Experimental results

- BaV2Co2O8 (I41/acd, Z = 8, 298 K, diffraction): volume of the conventional unit cell (lab-measured) 1305 Å³, or 12.55 Å³ per atom
- Ba2MgOsO6 (double perovskite, Fm-3m, 40 atoms per cell): volume of the conventional unit cell (lab-measured) 526.7 Å³, or 13.17 Å³ per atom
- C8H7 (P21, Z = 4, 150 K, diffraction): volume of the conventional unit cell (lab-measured) 570.5 Å³, or 9.51 Å³ per atom
- LaCo5 (P6/mmm, Z = 1, diffraction): volume of the conventional unit cell (lab-measured) 89.74 Å³, or 14.96 Å³ per atom
- NdSi2Au2 (I4/mmm, Z = 2, diffraction): volume of the conventional unit cell (lab-measured) 186.3 Å³, or 18.63 Å³ per atom
- ScMn6Sn6 (P6/mmm, Z = 1): volume of the conventional unit cell (lab-measured) 234.5 Å³, or 18.04 Å³ per atom
- MnS (Fm-3m, Z = 4, powder, X-ray diffraction): volume of the conventional unit cell (lab-measured) 142.4 Å³, or 17.80 Å³ per atom
- CdS (hexagonal, P63mc, 4 atoms per cell): volume of the conventional unit cell (lab-measured) 99.45 Å³, or 24.86 Å³ per atom